DFT results

With r2SCAN+rVV10, we obtain for orthorhombic Hg2PoTe [Pbam] a bulk modulus of 28 GPa. Calculations on tetragonal VMnC [P4/nmm] with r²SCAN yield a bulk modulus of 143 GPa. With r²SCAN, we obtain for orthorhombic La3Ag4Si4 [Immm] a bulk modulus of 87 GPa. Calculations on orthorhombic Hf2Ga2Al [Fdd2] with PET-OMAD-S (machine-learned potential) yield a bulk modulus of 112 GPa. Calculations on monoclinic Tl2Cu(SO4)2·6H2O [P21/c] with r²SCAN yield a bulk modulus of 28 GPa. Calculations on Ga2Al2As3Bi [Fmm2] with PBEsol yield a bulk modulus of 62 GPa. Calculations on cubic Hf3ZrN3 [I-43m] with r²SCAN yield a bulk modulus of 222 GPa. Calculations on La3Ru2Sn3 [C2/m] with r²SCAN yield a bulk modulus of 69 GPa. With r²SCAN, we obtain for orthorhombic Mg3CuAu2 [Cmmm] a bulk modulus of 87 GPa. With r²SCAN, we obtain for hexagonal ScIrAs [P-62m] a bulk modulus of 176 GPa. Calculations on monoclinic CaGe2F6 [C2/c] with r²SCAN yield a bulk modulus of 5 GPa. Calculations on tetragonal Sc3ZrGa12 [P4/mmm] with r²SCAN yield a bulk modulus of 88 GPa. With r²SCAN, we obtain for monoclinic Ag3Al4 [C2/m] a bulk modulus of 100 GPa. With r2SCAN0, we obtain for hübnerite (manganese tungstate) a bulk modulus of 148 GPa. When it is measured, the bulk modulus is 131 GPa (single crystal, high-pressure single-crystal diffraction of Macavei and Schulz). With r²SCAN, we obtain for rhombohedral Ag7ZnF12 [R-3] a bulk modulus of 22 GPa. With PBEsol, we obtain for rhombohedral CuSnBiTe [R3m] a bulk modulus of 47 GPa. Calculations on orthorhombic Sr2HfS4 [Pbam] with r2SCAN+rVV10 yield a bulk modulus of 60 GPa. Calculations on orthorhombic HfF3 (hafnium trifluoride) [Pnma] with r²SCAN yield a bulk modulus of 109 GPa. With r²SCAN, we obtain for orthorhombic CaOs2Al10 [Cmcm] a bulk modulus of 122 GPa. Calculations on tetragonal SrLa4Te5 [I4/mmm] with r2SCAN+rVV10 yield a bulk modulus of 55 GPa. Calculations on monoclinic AsOF [Cc] with r2SCAN+rVV10 yield a bulk modulus of 17 GPa. With HISS, we obtain for cubic IrGe [P213] a bulk modulus of 255 GPa. Calculations on trigonal HfNbMoN3 [P312] with PET-OMat-S (machine-learned potential) yield a bulk modulus of 284 GPa. Calculations on rhombohedral Cs2Rb2BeAs2 [R-3m] with BEEF-vdW yield a bulk modulus of 12 GPa. Calculations on Hf3AgCu2 [P4/mmm] with PBEsol yield a bulk modulus of 136 GPa. With PET-OMAD-S (machine-learned potential), we obtain for orthorhombic Al2NP [Pmn21] a bulk modulus of 117 GPa. Calculations on monoclinic GaF2 [C2/c] with r²SCAN yield a bulk modulus of 40 GPa. With r2SCAN+rVV10, we obtain for monoclinic CsYMo2O8 [P2/c] a bulk modulus of 45 GPa. Calculations on monoclinic SrSbBr [P21/m] with r2SCAN+rVV10 yield a bulk modulus of 39 GPa. With BEEF-vdW, Reuss's bound, as under hydrostatic pressure, we obtain for malayaite (CaSnSiO5) a bulk modulus of 103 GPa. Calculations on tetragonal ordered SrMg0.8Zn0.2 [P4/mmm] with r²SCAN yield a bulk modulus of 22 GPa. Calculations on Mg2MnF6 [P42/mnm] with r2SCAN+U yield a bulk modulus of 102 GPa.